Simulation summary

rhombohedral diantimony tritelluride in R-3c by GGA-PBEsol → mean atomic volume 35 Å³/atom; vs experimental value: Sb2Te3 (R-3m): volume 31.24 Å³/atom (diffraction)
monoclinic Ga2TeS2 in Cc by r2SCAN+rVV10 → mean atomic volume 25 Å³/atom
tetragonal Ca2MgCrO6 in I4/m by PET-MAD-S 1.6 (machine-learned potential) → mean atomic volume 11 Å³/atom
tetragonal Ni4RhCu4 in I4/mmm by r²SCAN → mean atomic volume 11 Å³/atom
rhombohedral Sc4MgFe2Ni in R3m by r²SCAN → mean atomic volume 18 Å³/atom
tetragonal Al4AsSb3 in I-42m by PET-OMat-S (machine-learned potential) → mean atomic volume 28 Å³/atom
monoclinic CoPtNi6Si8 in Pm, (001) plane strained biaxially by -1% by GGA-PBEsol → mean atomic volume 12 Å³/atom
orthorhombic Ta6W5Nb in Immm, (001) plane strained biaxially by -0.5% by r²SCAN → mean atomic volume 17 Å³/atom
monoclinic W2Te3Se in Pm by r2SCAN+rVV10 → mean atomic volume 26 Å³/atom
tetragonal V5PdPt4 in P4/mmm by r²SCAN → mean atomic volume 14 Å³/atom
orthorhombic Ta6V2Pd in Immm by HSE12s → mean atomic volume 17 Å³/atom
rhombohedral ScInO3 in R-3 by GGA-PBEsol → mean atomic volume 12 Å³/atom
Si5CGe4 in R3m, -2% uniaxial strain along [0001] by SevenNet-l3i5 (machine-learned potential) → mean atomic volume 19 Å³/atom
rhombohedral NaAuF6 in R-3m, at 1.5 gigapascals by GGA-PBEsol → mean atomic volume 13 Å³/atom
tetragonal Cs2OsOCl5 in I4mm by r2SCAN+rVV10 → mean atomic volume 28 Å³/atom
monoclinic C10H8I2N2Pt in C2/c by r2SCAN+D3(BJ)-ATM → mean atomic volume 13 Å³/atom; vs experimental value: volume 13.24 Å³/atom (295 K, diffraction)
orthorhombic Cd3Mg2S4Se in Imm2 by GGA-PBEsol → mean atomic volume 19 Å³/atom
TbGeSe3 in P21/c by r2SCAN+D4 → mean atomic volume 25 Å³/atom
cubic beryllium polonide in F-43m by HSE06+D3 → mean atomic volume 24 Å³/atom
hexagonal MgAu4Al2 in P63/mmc by r²SCAN → mean atomic volume 17 Å³/atom
rhombohedral Ag3RuS8 in R-3 by optB86b-vdW → mean atomic volume 18 Å³/atom
hexagonal Y6MnBi2 in P-62m by r²SCAN → mean atomic volume 29 Å³/atom
tetragonal La2Cu4Zn3In in P-4m2 by r²SCAN → mean atomic volume 19 Å³/atom
YScCSe in P63mc by r²SCAN → mean atomic volume 18 Å³/atom
CdO in Fm-3m, -0.8% uniaxial strain along [001] by GGA-PBEsol → mean atomic volume 13 Å³/atom; vs experimental value: unstrained CdO (Fm-3m): volume 12.94 Å³/atom (diffraction)
ScAsTe3 in R3m by HSE06+D3 → mean atomic volume 27 Å³/atom
cubic chromium monogermanide in P213, (001) plane strained biaxially by +0.5% by HISS (remark: doubtful) → mean atomic volume 17 Å³/atom
monoclinic C8H8N4O2 in P21/c, at 1.5 gigapascals by HSE06+D3 → mean atomic volume 8 Å³/atom; vs experimental value: C8H8N4O2 (P21/c) at ambient pressure: volume 8.95 Å³/atom (100 K, diffraction)
trigonal KGeSb in P3m1 by WC → mean atomic volume 31 Å³/atom
tetragonal SrMg3SiN4 in I41/a by GGA-PBE → mean atomic volume 13 Å³/atom; vs experimental value: volume 12.40 Å³/atom (293 K, diffraction)
trigonal Sr3SSe2 in P-3m1, at 1 gigapascals by PBEsol+D3(BJ) → mean atomic volume 27 Å³/atom
WMo3Se7Te in P3m1, at 4.5 GPa by rVV10 → mean atomic volume 20 Å³/atom